First-principles data

With vdW-DF3-opt2, we obtain for Ge1 Se1 Zn1 (space group P3m1, No. 156) a cell volume per atom of 19.8 Å^3/atom.
Calculations on Cu4ZnHgGe2S2Se6 (space group Cm) (+1.5% biaxial strain in the (001) plane) with r2SCAN yield a unit-cell edge length a of 11.18 Å, a lattice parameter b of 8.063 Å, a cell parameter along the c axis of 7.820 Å, a crystallographic density D<sub>x</sub> of 5.670 g/cm3, an average nearest-neighbour interatomic distance of 2.357 Å and a shortest bond length from Zn to its first coordination sphere of 2.401 Å.
Calculations on La2 O1 Sc2 Sn2 (space group I4/mmm, No. 139) with r2SCAN yield a DOS at the Fermi level (SOC included) of 0.31 per eV per atom.
Calculations on Co1 Ni4 Pt1 (space group Imma, No. 74) with r2SCAN yield a magnetic moment on the cobalt atom of 2.06 μB and a magnetic moment on the platinum atom of 0.30 μB.
When Zr3In (Pm-3m) is measured, the volume is 22.18 Å³/atom (diffraction). Calculations on Zr3In (space group Pm-3m) with r2SCAN yield a cell volume per atom of 22.3 Å^3/atom.
With r2SCAN+rVV10, we obtain for MgGa2Te2Se2 (space group P1) a bulk elastic modulus of 35 GPa.
Calculations on Ag1 Bi2 Cl1 S3 (space group P2<sub>1</sub>/m, No. 11) with r2SCAN yield an electron effective mass of 0.34 m_e.
Calculations on Ba1 Ga2 Ge1 Zn1 (space group I-4m2, No. 119) with r2SCAN yield an enthalpy of formation of -0.41 eV per atom.
With a dielectric-dependent hybrid + SOC, we obtain for the junction between Sr<sub>x</sub>Pb<sub>1−x</sub>TiO<sub>3</sub> (x = 0.5) and PbHf<sub>x</sub>Ti<sub>1−x</sub>O<sub>3</sub> (x = 0.25), (001) orientation, at the in-plane lattice constant of SrTiO<sub>3</sub> (remark: this method failed a lab check: barrier for electrons) a conduction band step from Sr<sub>0.5</sub>Pb<sub>0.5</sub>TiO<sub>3</sub> to PbHf<sub>0.25</sub>Ti<sub>0.75</sub>O<sub>3</sub> of -0.099 eV.
Calculations on Au2 Ni6 Pb11 Sn1 (space group Pm, No. 6) with r2SCAN yield a density of states N(E) averaged over approximately E<sub>F</sub> ± 0.4 eV of 0.469 states/eV per atom.
With HSE06 + SOC, we obtain for Ga2SiTe (space group I-42d) a σ/τ at zero doping and T = 900 K of 0.0034 ×10¹⁸ per Ω m s.
With r2SCAN, we obtain for C1 Mg2 N1 Zr4 (space group P-3m1, No. 164) an enthalpy of formation of -0.75 eV per atom.
Calculations on pyrite-type MgSe<sub>2</sub> (at 300 K) with r2SCAN yield a median mean free path of heat carriers of 38 nm, a median speed of heat-carrying phonons of 2.0 km/s and a median lifetime of heat-carrying phonons of 19 ps.
With r2SCAN+rVV10, we obtain for Fr6BaCl8 (space group Fm-3m) a zz component of the Fr electric-field-gradient tensor in its principal axis system of 9.41 ×10²¹ V/m², a η<sub>Q</sub>(Fr) of 0.79 and a zz component of the Ba electric-field-gradient tensor in its principal axis system of 0.00 ×10²¹ V/m².
Calculations on As2 Ba1 Cu4 (space group Cmmm, No. 65) with r2SCAN yield a shear modulus of 27.0 GPa, a Young's modulus of 71.6 GPa, a Poisson's ratio of 0.33, a crystallographic density D<sub>x</sub> of 6.95 g/cm3, a bulk modulus of elasticity of 68.8 GPa and a Ranganathan–Ostoja-Starzewski anisotropy index of 1.7.
With HSE06, we obtain for a cobalt atom occupying a hafnium site (Co<sub>Hf</sub>) in Al<sub>2</sub>HfO<sub>5</sub> glass (remark: this method failed its lab check; a learned potential made the glass) a σ[ε(0/-1)] over sites, level referenced to the VBM of 0.25 eV and a σ[ε(-1/-2)] over sites, level referenced to the VBM of 0.27 eV.